{"formula": "rhombohedral ScCrF6", "sg": "No. 148", "xc": "DFT (r2SCAN)", "D_calc [g/cc]": 3.26, "energy relative to competing phases [meV per atom]": -3, "atomization energy per atom [eV atom⁻¹]": 5.28}
{"formula": "TiVC2", "sg": "R-3m", "xc": "DFT (r2SCAN)", "shear modulus [GPa]": 217, "elastic modulus (E) [GPa]": 522}
{"formula": "cubic AlAs", "case": "-3.6% strain along [110], no Poisson relaxation", "xc": "DFT (LDA)", "remark": "doubtful", "electron effective mass [m_e]": 0.31, "experimental value": "unstrained AlAs (F-43m): electron mass = 0.71 m_e (density-of-states, X minimum)"}
{"formula": "monoclinic ZrTi2S6", "sg": "No. 12", "xc": "r2SCAN+rVV10", "formation enthalpy [eV atom⁻¹]": -1.59}
{"formula": "tetragonal BaTi2OTe2", "sg": "No. 123", "case": "double counting: fixed, kelvin: 600", "xc": "PBEsol+DMFT at 600 K with a fixed double counting, paramagnetic", "E_g (DMFT, paramagnetic) [eV]": 0.0, "mass enhancement m*/m from DFT+DMFT": 1.7, "γ per formula unit (DMFT) [mJ/(mol K²)]": 24.2, "largest screened local moment along one axis from paramagnetic DMFT [μB]": 0.7, "largest unscreened (instantaneous) local moment along one axis within DMFT [μB]": 1.69}
{"formula": "cubic VMn", "sg": "No. 221", "xc": "DFT-PBEsol", "atomic volume [Å³/atom]": 11.4, "experimental value": "volume = 12.19 Å³/atom (diffraction)"}
{"formula": "tetragonal ScBe2B2C", "sg": "No. 139", "xc": "DFT (r2SCAN)", "D_calc [g/cc]": 2.84, "atomization energy per atom [eV atom⁻¹]": 5.56, "total density of states (TDOS) at E_F [per eV per atom]": 0.296}
{"formula": "rhombohedral Ca4(SeO3)Se3", "sg": "No. 160", "xc": "optB86b-vdW", "D_calc [g/cc]": 3.91, "energy relative to competing phases [meV per atom]": 137}
{"formula": "rhombohedral PtAu(10-10)", "sg": "No. 166", "case": "4.9 Å slab", "xc": "DFT-PBE", "E_vac − E_F [eV]": 5.65}
{"formula": "rhombohedral K3Co(OH)6", "sg": "No. 167", "xc": "hybrid DFT (HSE06)", "computed smallest valence-to-conduction band separation at the same k-point [eV]": 5.17}
{"formula": "monoclinic Eu2Si2O7", "sg": "No. 12", "xc": "DFT (r2SCAN)", "D_calc [g/cc]": 5.23, "atomization energy per atom [eV atom⁻¹]": 6.20, "experimental value": "Eu2Si2O7 (type B (triclinic), P-1): density = 5.54 g/cm³ (powder, 293 K, pycnometer)"}
{"formula": "Hg2HfF6", "sg": "C2/c", "xc": "r2SCAN+rVV10", "formation enthalpy [eV atom⁻¹]": -2.87}
{"formula": "ZrTi3N4", "sg": "Pm-3m", "xc": "DFT-PBEsol", "longitudinal sound velocity v_l (polycrystalline) [km/s]": 9.395, "v_t (polycrystal) [km/s]": 5.527, "elastic-constant Debye temperature T_D [K]": 845.1}
{"formula": "triclinic Na4Al3Ti3O12Cl", "sg": "No. 1", "xc": "DFT (r2SCAN)", "total magnetic moment per atom [μB/atom]": 0.00}
{"formula": "trigonal Sr2Ca", "sg": "No. 164", "xc": "r2SCAN+rVV10", "maximum local magnetic moment [μB]": 0.05, "J_s [T]": 0.03, "absolute spin polarisation at the Fermi level [%]": 11}
{"formula": "Ruddlesden-Popper Sr2TiO4", "sg": "No. 139", "xc": "r2SCAN+rVV10", "ratio of the larger to the smaller of the average electron and hole effective masses": 2.55}
{"formula": "trigonal RuAgRh2", "sg": "No. 156", "case": "fixed RuAgCu2 cell", "xc": "DFT (r2SCAN)", "in-plane ρλ product [10⁻¹⁶ Ω m²]": 5.118, "ρ_0λ along c [10⁻¹⁶ Ω m²]": 9.709}
{"formula": "monoclinic K4H3(OH)", "sg": "No. 8", "xc": "rev-vdW-DF2", "total magnetic moment per atom [μB/atom]": 0.00}
{"formula": "TaO2Cl", "sg": "P21/m", "xc": "r2SCAN+rVV10", "D_calc [g/cc]": 5.73, "atomization energy per atom [eV atom⁻¹]": 6.51}
{"formula": "cubic Ni3CdN", "sg": "No. 221", "case": "(001) plane strained biaxially by +2%", "xc": "DFT-PBEsol", "atomic volume [Å³/atom]": 11.2, "experimental value": "unstrained Ni3CdN (Pm-3m): volume = 11.40 Å³/atom (diffraction)"}
{"formula": "HfNbC2", "sg": "P-3m1", "xc": "DFT-PBE", "computed E_gap [eV]": 0.00}
{"formula": "Ba2FeIO6", "sg": "Fm-3m", "xc": "hybrid DFT (HSE06)", "computed E_gap [eV]": 1.70}
{"formula": "tetragonal perovskite BaZrS3", "xc": "r2SCAN+rVV10", "remark": "without LO-TO splitting", "top zone-centre optical mode [1/cm]": 436}
{"formula": "hexagonal KLiBeF4", "sg": "No. 173", "xc": "r2SCAN0", "total magnetic moment per atom [μB/atom]": 0.00}
{"formula": "Cs2Rb2KF5", "sg": "P42/m", "xc": "DFT (r2SCAN)", "D_calc [g/cc]": 4.02, "energy relative to competing phases [meV per atom]": 18, "atomization energy per atom [eV atom⁻¹]": 3.67}
{"formula": "orthorhombic CoTeSe", "sg": "No. 31", "case": "double counting: fixed, kelvin: 600", "xc": "PBEsol+DMFT at 600 K with a fixed double counting", "magnetic-ion contribution to the states at the poorer edge of the DMFT gap (0 if there is no gap or a wide band sets it) [%]": 0.0}
{"formula": "Cs3NiO2(O2)", "sg": "P-1", "xc": "r2SCAN+U", "D_calc [g/cc]": 4.66, "energy relative to competing phases [meV per atom]": 44}
{"formula": "orthorhombic GeF2", "sg": "No. 19", "xc": "r2SCAN, an upper bound", "ferroelectric double-well depth [meV per atom]": 0.0, "energy barrier for polarization reversal [meV per atom]": 0.0}
{"formula": "theta-Al2O3(100)", "case": "11.6 Å slab", "xc": "DFT-PBE", "specific surface energy [J m⁻²]": 0.61, "experimental value": "Al2O3 (phase not stated): mean surface energy = 0.9 J/m²"}
{"formula": "rhombohedral CaCN2", "sg": "No. 166", "xc": "DFT-PBEsol", "unit-cell parameter a [angstrom]": 3.663, "cell length c [angstrom]": 14.78, "D_calc [g/cc]": 2.324, "average nearest-neighbor distance [angstrom]": 1.538, "experimental value": "a = 3.68, c = 14.88 Å (F5_1 type), density = 2.29 g/cm³ (given as specific gravity)"}
{"formula": "tetragonal CaRuO2Te", "sg": "No. 123", "xc": "SevenNet-l3i5 (machine-learned potential)", "elastic constant C11 [GPa]": 174.7, "elastic constant C12 [GPa]": 153.2, "elastic constant C13 [GPa]": 26.88, "elastic constant C33 [GPa]": 177.1, "elastic constant C44 [GPa]": -4.01}
{"formula": "GdOs4Sb12", "sg": "Im-3", "xc": "DFT (r2SCAN)", "atomic volume [Å³/atom]": 24.1}